HSE06+D3 run on KAuTe (#194) finished: volume per atom = 28.6 Å³/atom; vs measured: volume = 30.36 Å³/atom (diffraction)
r2SCAN run on Ra₂RhH₄ (#139) finished: bulk resistivity at room temperature = 19.2 uOhm cm
PBE+SOC run on BeTe (F-43m), -1% uniaxial strain along [111] finished: average electron effective mass = 0.36 m0
HSE06 (33% exact exchange in cubic BN) defect energies in mass action run on cubic BN doped with beryllium to a concentration of 10^18.78 cm⁻³ and grown at 1700 °C and anion share 1 finished: log10 of the hole concentration in cm⁻³ = 17.48, log₁₀(compensating charge density/cm⁻³) = 13.82, solute supersaturation Δμ = 0.0869 eV
PBEsol run on SrNiGeH (#129) finished: bulk resistivity at room temperature = 56.2 uOhm cm
r2SCAN run on Sr2ScPaO6 (P21/c), no spin finished: crystal density = 6.24 g/cm³, cohesive energy (E_coh) = 6.75 eV/atom
PBE+D3(BJ) run on CdCl2-type CdBr2 (R-3m), +1.5% uniaxial strain along [11-20] finished: average electron effective mass = 0.27 m0
rigid-ion Morse (force field) run on periclase (MgO), +2% biaxial strain in the (110) plane finished: strain energy per atom = 7.786 meV atom⁻¹, ⟨σ∥⟩ (tension positive) = 6.376 GPa
PBE run on RbCu₂TaSe₄ (#40) finished: magnetization M = 0.00 Bohr magnetons per atom
r2SCAN run on Ca₅SiSb₂ (#166) finished: crystal density = 2.99 g/cm³, decomposition energy (negative if stable) = 54 meV atom⁻¹, cohesive energy (E_coh) = 3.47 eV/atom
r2SCAN run on Na₃Sm₂(BO₃)₃ (#40) finished: static dielectric constant κ = 13.6
BEEF-vdW run on SrPrAl₄ (#216) finished: volume per atom = 22.5 Å³/atom